Pr2Pd2Cd (P4/mbm) / r2SCAN meta-GGA / mean interband ε2 from 800 to 2500 nm 40
vanadium hemicarbide(001) surface (Pbcn), top layer V, then C / r2SCAN meta-GGA / outer atoms move out from slab middle (V) -0.40 Å
V2S (P4/nmm), sheet, 2 layers thick / DFT-LDA / cleavage energy 0.59 J/m²
HgBeSe2 (I-42d) / full matrix elements in PBEsol, on HSE06's bands / hole mobility from full matrix elements 51 cm²/(V s)
LaHo3S6 (P21/m) / r2SCAN meta-GGA / hole mass (at 4° from [10−1]) 0.33 m_e / hole mass (along b) 1.2 m_e / hole mass (at 5° from [101]) 1.7 m_e
TiNbAlN (P-6m2), (11-20) surface, 4.5 Å film / HSE06 hybrid DFT / calculated band gap 0.00 eV
Ag2CuF4 (Cmmm) / HSE06 hybrid DFT / calculated band gap 2.76 eV
L10 IrMn, +5.4% shear, axes [110] and [001] / rSCAN / net magnetic moment 0.00 μB per atom
Cu2Au3Zn2 (C2/m) / r2SCAN meta-GGA / width of hyperbolic range 0.00 eV / mean interband ε2 from 800 to 2500 nm 32
VRhAl2 (P4/mmm) / r2SCAN meta-GGA / unscreened plasma energy of free electrons 2.64 eV / least unscreened plasma energy over polarisations 2.55 eV / lowest plasmon 19.29 eV / plasmonic quality −ε1/ε2 at 633 nm 0.02 / sunlight absorbed by an opaque piece 47 % / daylight through a 10 nm film 22 %
BaSe (R3m) / HSE06 hybrid DFT / calculated smallest direct gap 3.273 eV [experiment: BaSe (phase not stated): smallest direct gap 3.66 eV (2 K, at X)]
ZrFe2P2 (I4/mmm) / r2SCAN meta-GGA / electrons per atom (filled shells, Zr 4d) 3.2 / band centre from the Fermi level (filled shells, Zr 4d) -3.36 eV / electrons per atom (filled shells, Fe 3d) 7.1 / band centre from the Fermi level (filled shells, Fe 3d) -2.31 eV / electrons per atom (filled shells, P 3p) 3.5 / band centre from the Fermi level (filled shells, P 3p) -5.82 eV
Ba2MgBiAs (Cmc21), at a temperature of 600 K / r2SCAN+rVV10 / median free path (heat carriers) 14 nm / median speed (heat carriers) 1.5 km/s / median lifetime (heat carriers) 8.0 ps
AcFe2Ge2 (I4/mmm), double counting: fixed, bands: r2scan, kelvin: 600 / r2SCAN+DMFT at 600 K with a fixed double counting, paramagnetic / paramagnet's gap by DMFT 0.0 eV / paramagnet's largest lasting local moment along one axis by DMFT 0.96 μB / largest instantaneous local moment along one axis by DMFT 2.04 μB
double perovskite LiLa2NbO6 / MS2 / calculated band gap 3.76 eV
Ti2AsSe2 (R-3m) / r2SCAN+rVV10 / bulk modulus 51 GPa
AgHgF4 (I4/mcm) / r2SCAN meta-GGA / vibrational free energy (50 K) 38 meV/atom / vibrational free energy (100 K) 34 meV/atom / vibrational free energy (200 K) 16 meV/atom / vibrational free energy (298 K) -12 meV/atom / vibrational free energy (600 K) -138 meV/atom / vibrational free energy (1000 K) -364 meV/atom
GaHfSe (P4/nmm) / r2SCAN meta-GGA / bulk modulus 115 GPa
Y2MgGe2 (P4/mbm) / r2SCAN meta-GGA / plasma frequency 2.62 eV / rms Fermi velocity 4.98 ×10⁵ m/s / resistivity times mean free path 36.6 ×10⁻¹⁶ Ω m² / lowest plasma frequency 2.29 eV / highest plasma frequency 3.18 eV / resistivity times mean free path along best axis 24.9 ×10⁻¹⁶ Ω m²
Ag2Al2Te3S (C2), electrons / r2SCAN+SOC / Seebeck coefficient at 600 K (doping 1e+18 per cm³) -372 μV/K / Seebeck coefficient at 600 K (doping 1e+19 per cm³) -186 μV/K / Seebeck coefficient at 600 K (doping 1e+20 per cm³) -68 μV/K
TiV3O8 (Cc) / r2SCAN+U / energy above hull 22 meV/atom / density 3.92 g/cm³
NbV3O8 (P2/m) / DFT (PBEsol) / volume 10.3 Å³ per atom
RbScGeCl6 (P312) / HSE06 hybrid DFT / calculated band gap 4.35 eV
V2PdN (Pmmn) / r2SCAN meta-GGA / plasma frequency 3.17 eV / rms Fermi velocity 2.33 ×10⁵ m/s / resistivity times mean free path 12.8 ×10⁻¹⁶ Ω m² / lowest plasma frequency 1.48 eV / highest plasma frequency 4.00 eV / resistivity times mean free path along best axis 8.55 ×10⁻¹⁶ Ω m²
C6H3ClF3NO (P21/c) / r2SCAN+rVV10 / electrons per atom (filled shells, C 2p) 2.3 / band centre from the valence band top (filled shells, C 2p) -5.99 eV / electrons per atom (filled shells, H 1s) 0.6 / band centre from the valence band top (filled shells, H 1s) -6.92 eV / electrons per atom (filled shells, O 2p) 4.7 / band centre from the valence band top (filled shells, O 2p) -3.10 eV
MgTi2Cr (P4/mmm), with the lattice vectors of MgTi2Mo / HSE06 hybrid DFT (remark: without LO-TO splitting) / highest zone-center phonon frequency 330 cm⁻¹
Mn4PuS8 (R-3m) / r2SCAN meta-GGA / states at Fermi level with spin-orbit coupling 0.51 per eV per atom
Co9B (Cmcm) / r2SCAN meta-GGA (remark: the magnetic order is undecided) / net magnetic moment 1.63 μB per atom
zinc-blende cadmium monosulfide / r2SCAN, at 300 K with vibrations / volume 25.5 Å³ per atom [experiment: volume 24.81 Å³/atom (diffraction)]
Ag2CdSiTeS3 (Cm), holes / HSE06+SOC / Seebeck coefficient at 300 K (doping 1e+18 per cm³) 567 μV/K / Seebeck coefficient at 300 K (doping 1e+19 per cm³) 370 μV/K / Seebeck coefficient at 300 K (doping 1e+20 per cm³) 186 μV/K / Seebeck coefficient at 300 K (doping 1e+21 per cm³) 53 μV/K
Rb2AgBiF6 (P21/c) / r2SCAN meta-GGA / energy above hull 37 meV/atom / cohesive energy 3.65 eV/atom / density 5.18 g/cm³ / formation energy with spin-orbit coupling -2.398 eV/atom
C20H40Cl2CoN8O6 (P-1) / r2SCAN+rVV10 / mean Bader charge (N) -1.32 e / mean Bader charge (H) 0.23 e / mean Bader charge (Co) 1.40 e / mean Bader charge (C) 0.44 e / mean Bader charge (O) -1.25 e / mean Bader charge (Cl) -0.77 e